{"compound": "triclinic CuWO4", "space_group": "P-1", "method": "r²SCAN shifted to the HSE06 gap", "refractive index extrapolated to infinite wavelength": 2.25, "high-frequency relative permittivity": 5.05, "refractive index n (λ = 589 nm)": 2.33, "long-wavelength Δn": 0.282, "optical anisotropy Δn (589 nm)": 0.339, "Abbe number Vd": 20, "experiment": "electronic permittivity = 4.5 (along c, fit to index dispersion from interference fringes)"}
{"compound": "ScAg3Au12", "space_group": "P4/mmm", "method": "r²SCAN", "mean imaginary part of the interband dielectric function from 800 to 2500 nm": 43}
{"compound": "AgCrP2Se6", "space_group": "C2", "method": "r²SCAN+rVV10", "first-order pressure coefficient of the electronic gap [meV/GPa]": -85.3, "calculated bandgap volume deformation potential αV [eV]": 2.21, "calculated V(∂Eg^dir/∂V) [eV]": 1.19, "logarithmic volume derivative of the magnetic moment": 0.21, "bulk modulus (K) [GPa]": 26.0}
{"compound": "Y4AuAsTe2", "space_group": "P2/m", "method": "r²SCAN+rVV10", "average Bader charge of Y [e]": 1.74, "average Bader charge of Au [e]": -2.12, "average Bader charge of As [e]": -1.96, "average Bader charge of Te [e]": -1.45}